- Y4Ti3O12 (space group P-1): r2SCAN meta-GGA energy above hull 57 meV/atom, cohesive energy 7.04 eV/atom, density 4.79 g/cm³
- thallium vanadium sulfide (space group I-43m): r2SCAN+rVV10 energy above hull 0.0 meV/atom, cohesive energy 3.76 eV/atom, density 6.23 g/cm³, formation energy with spin-orbit coupling -0.667 eV/atom; vs lab value: density 6.24 g/cm³ (cubic)
- monoclinic tungsten dioxide (space group P21/c): r2SCAN+U (remark: One compound that might be among its lowest competing phases, W8O21 (from the Materials Project, space group Pbam, with 116 atoms in its primitive cell), went uncalculated, so the energy above the hull may be too low) energy above hull 10 meV/atom
- Na2Sn3Cl8 (space group C2/m): r2SCAN+rVV10 energy above hull 81 meV/atom, cohesive energy 3.21 eV/atom, density 3.11 g/cm³, formation energy with spin-orbit coupling -1.420 eV/atom